Simulation summary

| compound | symmetry | method | volume [Å3/atom] | measured |
|---|---|---|---|---|
| Ir₇Ti₂ | Fmmm | r²SCAN | 15 | - |
| K₃FrBr₄ | Cmmm | r²SCAN+D3(BJ)+SOC | 39 | - |
| ordered Si₀.₅Ge₀.₅ | P6₃mc | GGA-PBEsol | 21 | - |
| Ga₄Li₁₁C₂₄ | P3̄m1 | r²SCAN | 11 | - |
| potassium hexafluoroniobate(V) | Fm3̄m | SevenNet-0 (machine-learned potential) | 25 | KNbF6 (P-4c2): volume = 16.85 Å³/atom (diffraction) |
| CuPdMg₄ | I422 | r²SCAN | 18 | - |
| PdCo2PtSn2 | P3m1 | GGA-PBEsol | 15 | - |
| Ag₂CuSr₆ | C2/m | r²SCAN | 40 | - |